{"formula": "ordered Hf0.5Zr0.5O2", "sg": "Cmmm", "case": "at 9 GPa", "xc": "r2SCAN", "min. optical phonon freq. at Γ (imag. as negative) [cm-1]": 71.12, "directionally averaged lattice thermal conductivity κL at 300 K [W/m·K]": 21.43, "directionally averaged lattice thermal conductivity at 300 K without isotope scattering [W/m·K]": 21.64}
{"formula": "RbAg2F4", "sg": "C2/c", "xc": "r2SCAN", "electron effective mass me* at 10° from the (001) normal [m_0]": 10, "electron effective mass along the b axis [m_0]": 11, "electron effective mass in a direction tilted 10 degrees from the a axis [m_0]": 20}
{"formula": "TlAgF5", "sg": "Immm", "xc": "r2SCAN", "enthalpy of formation [eV per atom]": -1.61}
{"formula": "WRuIrRh", "sg": "Pmmm", "xc": "r2SCAN", "intrinsic resistivity at 300 K [uOhm cm]": 9.8}
{"formula": "In2GaAs3", "sg": "I-4m2", "xc": "HSE06", "computed smallest valence-to-conduction band separation at the same k-point [eV]": 0.59, "computed band gap including spin-orbit coupling [eV]": 0.46, "computed Eg^dir (with SOC) [eV]": 0.46}
{"formula": "Ag11SnP4Se16", "sg": "Cm", "xc": "WC", "computed widest gap in the density of states around EF [eV]": 0.219, "computed energy separation between the highest filled and lowest empty states [eV]": 0.000}
{"formula": "HfAu4Zn2", "sg": "R-3m", "xc": "r2SCAN", "width of the energy range where the principal components of Re ε differ in sign [eV]": 0.00, "average imaginary part of the interband relative permittivity (800–2500 nm)": 52}
{"formula": "MgRh4Zn5", "sg": "C2/m", "xc": "r2SCAN", "400–700 nm absorption cross section per volume of a sphere in water in the small-particle limit [μm²/μm³]": 19, "700–1350 nm absorption cross section per volume of a sphere in water in the small-particle limit [μm²/μm³]": 5.1}
{"formula": "V3WSe8", "sg": "Cm", "case": "at 300 K", "xc": "r²SCAN+rVV10", "cutoff frequency for 50% of the phonon heat transport in 100 nm grains [cm-1]": 71, "cutoff frequency for 90% of the phonon heat transport in 100 nm grains [cm-1]": 121}
{"formula": "antiperovskite Mn3PdN", "xc": "r2SCAN", "F_vib(50 K) [meV per atom]": 45, "F_vib(100 K) [meV per atom]": 42, "F_vib(200 K) [meV per atom]": 28, "F_vib(298 K) [meV per atom]": 4, "F_vib(600 K) [meV per atom]": -109, "F_vib(1000 K) [meV per atom]": -317}
{"formula": "ordered Cs1.5Na0.5AgH3", "sg": "P-3m1", "xc": "r2SCAN", "V/N [Å³ per atom]": 23.7}
{"formula": "FeVSe2", "sg": "P-4m2", "xc": "r²SCAN+rVV10", "computed energy gap Eg in the insulating spin channel [eV]": 1.22}
{"formula": "InS", "sg": "Pnnm", "case": "(110) surface, ending in S over S and In", "xc": "r2SCAN", "outward displacement of the outermost S atoms relative to the slab centre [Å]": -0.91}
{"formula": "Ca6Pt3Ag", "sg": "P21/m", "xc": "r2SCAN", "enthalpy of formation [eV per atom]": -0.68}
{"formula": "KAuSe", "sg": "Cmcm", "xc": "r²SCAN+rVV10", "ρ_calc [g/cm3]": 6.11, "ΔE vs. competing phases [meV per atom]": -23, "cohesive energy [eV per atom]": 3.28}
{"formula": "CdAl2GeP4", "sg": "I-42m", "xc": "r2SCAN", "V/N [Å³ per atom]": 21.4}
{"formula": "Rb3As4OCl6F7", "sg": "P1", "xc": "HSE06", "net magnetic moment μ [Bohr magnetons per atom]": 0.00}
{"formula": "Rb2SrPb2S4", "sg": "C2/m", "xc": "r2SCAN", "band gap Eg neglecting spin-orbit coupling (r2SCAN) [eV]": 1.64}
{"formula": "Er3O2F5", "sg": "Pnma", "case": "at 600 K", "xc": "r2SCAN", "intragrain lattice thermal conductivity along a for a grain size of 100 nm [W/m·K]": 1.6, "lattice contribution to the thermal conductivity along b within one grain of size 100 nm [W/m·K]": 1.2, "c-axis κph within one 100 nm crystallite [W/m·K]": 1.3}
{"formula": "Ba3Au2Ge4", "sg": "C2/m", "case": "neutral Ge vacancy (next to 2 Au and 1 Ge), 27-atom cell, from the pure elements", "xc": "PET-OMat-S (machine-learned potential)", "defect formation energy [eV]": 1.19}
{"formula": "rock-salt ScSe", "sg": "Fm-3m", "case": "-2% biaxial strain in the (001) plane", "xc": "PBEsol", "V/N [Å³ per atom]": 18.9, "lab value": "unstrained ScSe (Fm-3m): volume = 20.09 Å³/atom (diffraction)"}
{"formula": "Zr2FeNi3", "sg": "R-3m", "xc": "r2SCAN", "bulk resistivity times mean free path along the axis where the product is largest [×10⁻¹⁶ Ω m²]": 14.1, "transport spin polarization [%]": 37}
{"formula": "HgZnTe2", "sg": "Cm", "case": "holes", "xc": "HSE06+SOC", "maximum PF/τ at 300 K [×10¹⁰ W/(m K² s)]": 4.5, "maximum PF/τ at 600 K [×10¹⁰ W/(m K² s)]": 15, "maximum PF/τ at 900 K [×10¹⁰ W/(m K² s)]": 29}
{"formula": "Ag3O4", "sg": "P21/c", "xc": "r2SCAN", "compression modulus [GPa]": 80}